DFT results

Within r2SCAN, orthorhombic Ba<sub>3</sub>GeS<sub>5</sub> (space group Pnma, no. 62) is found to have a volume of 28 Å³ per atom. As measured, it has a volume of 27.49 Å³/atom (296 K, diffraction).
monoclinic NiCuAgO<sub>4</sub> (space group P2/m, no. 10) was studied in r2SCAN, where its volume equals 12 Å³ per atom.
trigonal ZrY<sub>2</sub>N<sub>3</sub> (space group P-3m1, no. 164) was studied in r2SCAN, where its volume equals 14 Å³ per atom.
Within BEEF-vdW, monoclinic NbCoO<sub>4</sub> (space group C2/m, no. 12) is found to have a volume of 12 Å³ per atom. Experiment gives it a volume of 11.76 Å³/atom (diffraction).
Within MACE-MPA-0 (machine-learned potential), monoclinic BiSr<sub>2</sub>SbO<sub>6</sub> (space group C2/m, no. 12) is found to have a volume of 15 Å³ per atom.
rhombohedral MnMgBi<sub>2</sub>O<sub>6</sub> (space group R3, no. 146) was studied in r2SCAN+U, where its volume equals 12 Å³ per atom.
HfTiAuIn (space group P4mm) was studied in r2SCAN, where its volume equals 19 Å³ per atom.
La2Ti2O5Se2 (space group C2/m) was studied in r2SCAN, where its volume equals 17 Å³ per atom.
Within r2SCAN+rVV10, monoclinic CaBa<sub>3</sub>I<sub>8</sub> (space group Cm, no. 8) is found to have a volume of 46 Å³ per atom.
hexagonal InCo<sub>4</sub>Sc (space group P6<sub>3</sub>mc, no. 186) was studied in r2SCAN, where its volume equals 14 Å³ per atom.
Within r2SCAN, Au3Sb2 (space group P-3m1) is found to have a volume of 23 Å³ per atom.
Na2TlIrCl8 (space group P2/m) was studied in r2SCAN+rVV10, where its volume equals 24 Å³ per atom.